monoclinic Fe1 Ge2 Li1 O6 (C2/c) by r²SCAN+U => V/N 11.4 Å3/atom [experiment: Fe1 Ge2 Li1 O6 (P21/c): volume = 11.13 Å³/atom (diffraction)]
monoclinic Cd1 Pb1 S1 Te1 (Cm) by DFT (r2SCAN) => lowest optical phonon frequency at Γ (imaginary shown as negative) 25.06 cm-1
monoclinic NaBC6H3F5 (P2_1), CB electrons by r²SCAN + SOC => maximum PF/τ at room temperature 3.4 ×10¹⁰ W/(m K² s), maximum PF/τ at 600 K 8.0 ×10¹⁰ W/(m K² s), maximum PF/τ at 900 K 12 ×10¹⁰ W/(m K² s)
trigonal Al2 Ga2 P3 Sb1 (P3m1) by DFT-PBEsol (remark: without LO-TO splitting) => highest-frequency Γ mode without LO–TO splitting 426 cm-1
Nb8V (I4/mmm) by DFT (r2SCAN) => D_calc 8.31 g/cc
rhombohedral Ca3 Cu8 Zn1 (R3m) by DFT (r2SCAN) => CIE L* 83, CIELAB a* 0.00, colour coordinate b* 10, C* (CIELAB color) 10
hexagonal Ge1 Mg1 O6 Sc2 (P-6m2) by optPBE-vdW => ΔH_f -2.92 eV atom⁻¹
monoclinic Au2 Ga4 Pd1 (C2/m) by DFT (r2SCAN) => mean Bader effective charge Q_B of Pd -0.59 e, mean Bader effective charge Q_B of Au -0.75 e, mean Bader effective charge Q_B of Ga 0.52 e
monoclinic Ba1 Cr1 O6 Se1 (C2), neutral Ne(i) defect, supercell of 27 atoms by DFT (r2SCAN) => M_tot per cell 5.999 Bohr magnetons, largest on-site spin moment 2.008 Bohr magnetons
rock-salt MgS by LAK => calculated band gap 3.71 eV
rhombohedral Ge1 I6 Sr1 Tl2 (R3) by r²SCAN+rVV10 => modulus of the germanium nuclear quadrupole coupling e²Qq/h 0.299 MHz, highest NQR transition frequency for Ge 0.050 MHz
hexagonal Ge1 Li8 O6 (P6_3cm) by DFT (r2SCAN) => maximum Pockels coefficient r_max 1.09 pm/V, maximum electro-optic figure of merit n³r 5.00 pm/V, max. EO figure of merit n³r/ε_r (ε_r parallel to the field) 0.71 pm/V
orthorhombic Be1 Cl1 H1 (Cmc2_1) by HSE06+D3 => calculated band gap 6.84 eV
trigonal C2 Ga2 Ta1 Ti2 (P-3m1), (0001) face, slab: large by DFT (r2SCAN) => CO adsorption energy using the regularized-restored SCAN (r²SCAN) functional -0.57 eV
tetragonal C12H10CdN2O4 (I4_122) by r²SCAN+rVV10 => powder d_eff 0.00 pm/V, d_max for E(2ω) ∥ E(ω) 0.00 pm/V
orthorhombic Cl6 Hf1 Te6 (Pbcm) by r²SCAN+rVV10 shifted to the HSE06 gap => calculated absorption onset relative to the band gap 0.08 eV, direct absorption edge (α = 10 μm⁻¹) 1.98 eV, 589 nm absorption coefficient due to k-conserving transitions 18 per μm, ideal solar cell efficiency for a 0.5 μm thick absorber with direct absorption only 23.4 %
KLiS (P4/nmm) by DFT (r2SCAN) => formation energy relative to the convex hull 0.0 meV/atom, cohesive energy 3.22 eV atom⁻¹, D_calc 2.01 g/cc
W2MoTe6 (P3m1) by r²SCAN and r²SCAN+rVV10 => static ε_r 14.6
AgGeSiP3 (Cm), Ag vacancy by r²SCAN with HSE06 band edges => (0/-) thermodynamic transition level above the valence band edge 0.04 eV, (0/-) thermodynamic transition level below the conduction band edge 0.27 eV
CsKHgS2 (Cmme) by r²SCAN+rVV10 => formation energy relative to the convex hull 51 meV/atom, cohesive energy 2.69 eV atom⁻¹, D_calc 4.33 g/cc, DFT+SOC formation energy -0.986 eV atom⁻¹
monoclinic Mg1 P4 (P2_1/c), pressurized to 5 GPa by PET-MAD-S 1.6 (machine-learned potential) => mean phonon thermal conductivity κ_ph at a temperature of 300 K 11.59 W/m-K, average lattice thermal conductivity of the isotopically pure crystal at room temperature 11.71 W/m-K
tetragonal Au8 Mn1 Zn5 (I-4) by DFT (r2SCAN) => DOS at E_F with SOC 0.29 per eV per atom
CaPbF6 (Fm-3m), Sb on Pb's site, in equilibrium with the phases into which the crystal would decompose by r²SCAN with HSE06 band edges (remark: further charges may be stable) => defect formation energy ΔH_D,q (q = +1, E_F = E_V) -3.03 eV
tetragonal B2 Ge1 Ru5 Sc2 (P4/mbm) by DFT (r2SCAN) => spectral reflectance R(λ) at 450 nm 44 %, spectral reflectance R(λ) at 550 nm 38 %, spectral reflectance R(λ) at 633 nm 44 %, spectral reflectance R(λ) at 650 nm 45 %